DFT results

- rhombohedral lead germanide PbGe9 [R3m, no. 160]: DFT (PBEsol) volume 24.5 Å³/atom
- tetragonal Mg2Rh3In intermetallic [P4/mmm, no. 123]: r2SCAN meta-GGA resistivity times mean free path along worst axis 13.0 ×10⁻¹⁶ Ω m²
- cubic rubidium cadmium tin bromide Rb4Cd3SnBr12 [Im-3m, no. 229]: r²SCAN+rVV10 energy above hull 51 meV/atom, cohesive energy 2.81 eV/atom, density 4.31 g/cm³, formation energy with spin-orbit coupling -1.376 eV/atom
- AgCd2InSe4 [I-42m]: a search for surface states (r²SCAN) (remark: may differ on a face or cut of like energy) calculated reach of empty surface states into the gap 0.00 eV, calculated reach of filled surface states into the gap 0.00 eV, calculated part of the gap that surface states fill 0.00 eV
- orthorhombic Ta3Nb2Ru intermetallic [Imma, no. 74], 99Ru Mössbauer spectrum: r2SCAN meta-GGA isomer shift against Ru metal (Ru) 0.00 mm/s, quadrupole coupling (Ru) -0.31 mm/s, field gradient Vzz (Ru) -3.99 ×10²¹ V/m², field gradient's asymmetry (Ru) 0.11
- Hf2SnS2Se4 [P3m1], -1% uniaxial strain along [11-20]: HSE06+D3(BJ) lowest optical phonon at the zone centre (negative if imaginary) 22.41 cm⁻¹
- triclinic C6H9ClN4O5 [P-1, no. 2]: HSE06 hybrid DFT calculated least direct gap 4.42 eV, calculated band gap with spin-orbit coupling 4.42 eV
- (001) γ-manganese(IV) oxide surface [C2/m, no. 12], outermost layer O, subsurface O and Mn, from the bulk band edges: HSE06 hybrid DFT surface electron affinity 6.53 eV; vs expt.: MnO2 (β, P42/mnm): surface electron affinity 5.29 eV (pyrolytic, n-type, high vacuum after heat treatment)
- RuO2 [Pa-3]: optB88-vdW lattice constant a 4.872 Å; vs expt.: a = 4.859 Å (time-of-flight neutron powder diffraction)
- Ca3ZnAl3Ga2 [P-62m]: HSEsol calculated band gap 0.00 eV
- tetragonal CaLaIr intermetallic [I4mm, no. 107]: BLYP energy of formation -0.58 eV/atom
- monoclinic Am(SO4)(OH) [P21/c, no. 14]: r2SCAN meta-GGA electrons per atom (filled shells, S 3p) 1.2, band centre from the valence band top (filled shells, S 3p) -7.85 eV, electrons per atom (filled shells, O 2p) 4.8, band centre from the valence band top (filled shells, O 2p) -4.36 eV
- rhombohedral sodium strontium tantalum oxide NaSr3TaO6 [R-3c, no. 167], temp. 300 K: r2SCAN meta-GGA lattice thermal conductivity within one 100 nm grain (a) 2.9 W/(m K), lattice thermal conductivity within one 100 nm grain (b) 2.9 W/(m K), lattice thermal conductivity within one 100 nm grain (c) 3.3 W/(m K)
- tetragonal Be2Cd2STe3 [P-4m2, no. 115], fixed Be2Zn2STe3 cell: DFT-LDA calculated smallest direct gap 1.205 eV
- triclinic francium beryllium oxide Fr6Be8O11 [P-1, no. 2]: r2SCAN meta-GGA electrons per atom (filled shells, O 2p) 5.1, band centre from the valence band top (filled shells, O 2p) -2.00 eV
- monoclinic Ni(SCN)2 (nickel dithiocyanate) [C2/m, no. 12]: r²SCAN+rVV10 hole density of states mass 2.1 m_e, effective density of valence states at 300 K 7.6e+19 per cm³, distance to the next valence band of its spin 0.12 eV
- Pt8Pd2ZnHg [I4/mmm], on the lattice of Pt8Ni2ZnHg: vdW-DF2 calculated band gap 0.00 eV
- rutile TiO2 [P42/mnm]: WC calculated band gap 1.88 eV; vs expt.: band gap 3.0 eV (rutile, direct)
- (100) monoclinic YVOSe2 surface [C2/m, no. 12], outermost layer O, subsurface Y: r2SCAN meta-GGA work function 2.95 eV
- inverse perovskite Sc3InN, -2% uniaxial strain parallel to [111]: r2SCAN meta-GGA lowest optical phonon at the zone centre (negative if imaginary) 153.0 cm⁻¹
- monoclinic Rb3HSe2O8 (TRHSe) [C2/m, no. 12]: r2SCAN meta-GGA mean electron mass 0.58 m_e
- zirconium tantalum oxide glass (Ta/(Zr+Ta) = 0.35): r²SCAN+rVV10 (remark: a learned potential made the glass) Cahill-Pohl minimum thermal conductivity at 300 K 0.97 W/(m K), Cahill-Pohl minimum thermal conductivity at high temperature 1.1 W/(m K), longitudinal speed of sound 5.20 km/s, transverse speed of sound 2.73 km/s
- orthorhombic Sr2NiRh2 intermetallic [Cmce, no. 64]: r2SCAN meta-GGA plasma frequency 3.18 eV, rms Fermi velocity 4.20 ×10⁵ m/s, resistivity times mean free path 23.6 ×10⁻¹⁶ Ω m², lowest plasma frequency 0.36 eV, highest plasma frequency 4.60 eV, resistivity times mean free path along best axis 13.4 ×10⁻¹⁶ Ω m²
- alpha-manganous sulfate: PBE+D3 (remark: D3 may have made this false) volume 12.1 Å³/atom; vs expt.: volume 12.09 Å³/atom (diffraction)
- monoclinic strontium lanthanum manganese oxide Sr2LaMn3O9 [C2/c, no. 15]: r²SCAN+U elastic constant (C11) 324 GPa, elastic constant (C12) 106 GPa, elastic constant (C13) 110 GPa, elastic constant (C22) 303 GPa, elastic constant (C23) 98.8 GPa, elastic constant (C33) 318 GPa
- orthorhombic Co6CuGa5 intermetallic [Immm, no. 71]: r2SCAN meta-GGA shear modulus 88.8 GPa, Young's modulus 225 GPa, Poisson ratio 0.26, density 9.11 g/cm³, hydrostatic bulk modulus 159 GPa, universal anisotropy index 1.1
- tetragonal iron cobalt silicide Fe5CoSi2 [P-4m2, no. 115]: r2SCAN meta-GGA mean Bader charge (Fe) 0.09 e, mean Bader charge (Co) -0.32 e, mean Bader charge (Si) -0.05 e
- h-yttrium indate, O 1s XPS peak, reference: IrO2, in space group 136: r2SCAN meta-GGA binding energy from the valence band top 527.77 eV, binding energy shift -2.23 eV, initial state part of the shift -3.72 eV, screening part of the shift 1.49 eV
- Na3WO4Cl [P4/nmm], on the r2SCAN structure: PBE0 calculated band gap 7.02 eV
- triclinic indium tin vanadium fluoride InSnVF6 [P1, no. 1]: r²SCAN+U+rVV10 calculated band gap 1.63 eV
- orthorhombic rubidium sodium hydride RbNa2H3 [Immm, no. 71]: DFT-LDA lowest optical phonon at the zone centre (negative if imaginary) 80.12 cm⁻¹
- SrCa8Sb6 [R-3], holes: HSE06 with spin–orbit coupling Seebeck coefficient at 300 K (doping 1e+18 per cm³) 420 μV/K, Seebeck coefficient at 300 K (doping 1e+19 per cm³) 229 μV/K, Seebeck coefficient at 300 K (doping 1e+20 per cm³) 79 μV/K, Seebeck coefficient at 300 K (doping 1e+21 per cm³) 21 μV/K